Calculated properties

At the DFT-PBEsol level, Heusler ScPd2Al in Fm-3m, cubic shows a volume per atom of 15.7 Å^3/atom. According to DFT-r2SCAN, orthorhombic KSc2F7 in Cmmm, orthorhombic has a volume per atom of 12.8 Å^3/atom. At the r2SCAN+rVV10 level, tetragonal LiCaAl3N4 in I41/a, tetragonal shows a volume per atom of 11.0 Å^3/atom. Experimentally, it has a volume of 11.13 Å³/atom (293 K, diffraction). According to vdW-DF3-opt2, monoclinic BiGaO3 in Cm, monoclinic has a volume per atom of 13.1 Å^3/atom. At the PET-OMat-S (machine-learned potential) level, wurtzite BeO (under 5 GPa) shows a volume per atom of 6.9 Å^3/atom. In experiments on BeO (P63mc) at ambient pressure, the volume is 6.90 Å³/atom (diffraction). According to DFT-PBE, InN has a volume per atom of 16.0 Å^3/atom. As measured, it has a volume of 15.39 Å³/atom (diffraction). According to DFT-r2SCAN, YMg2Si2 in P42/mnm has a volume per atom of 20.6 Å^3/atom. At the DFT-HSE06 level, CdSnSiO5 in C2/c shows a volume per atom of 12.3 Å^3/atom.